With r2SCAN, we obtain for Sc3SbO7 (space group C2221) a mean Bader charge (Sc) of 2.14 e, a mean Bader charge (Sb) of 3.13 e and a mean Bader charge (O) of -1.36 e.
With PBEsol, we obtain for UFe4Al8 (space group I4/mmm) a phonon-limited resistivity at 300 K of 54.0 μΩ cm.
With PET-MAD-S 1.6+D3(BJ) (machine-learned potential), we obtain for orthorhombic RbH2I (space group Pmmn, #59) (remark: without LO-TO splitting) a highest zone-center phonon frequency of 4460 cm-1.
In experiments on unstrained ZrN (Fm-3m), the band gap is 0 eV (a metal, no gap). With LDA, we obtain for rock-salt zirconium nitride (space group Fm-3m, #225) (under uniaxial strain of +3% in the [111] direction, other dimensions fixed) a calculated band gap of 0.00 eV.